DFT results

In experiments on RuB2 (Pmmn), the Sommerfeld coefficient is 1.65 mJ/(mol K²) (from 0.085 to 3 K, from the heat capacity, on a polycrystal). Within PBEsol+DMFT, orthorhombic ruthenium diboride (RuB2) is found to have a Sommerfeld coefficient γ of 1.461 mJ/(mol K²).
Hf2TiNiSi4 (Pmm2) was studied in PBEsol+DMFT, where its Sommerfeld coefficient γ equals 9.472 mJ/(mol K²).
Within PBEsol+DMFT, the (1 1 0) surface of CoRh4 (I4/m, no. 87) (8.3 Å film) is found to have a Sommerfeld coefficient γ of 49.405 mJ/(mol K²).
Within PBEsol+DMFT, Al5CoNb (P4/mmm, no. 123) is found to have a Sommerfeld coefficient γ of 9.989 mJ/(mol K²).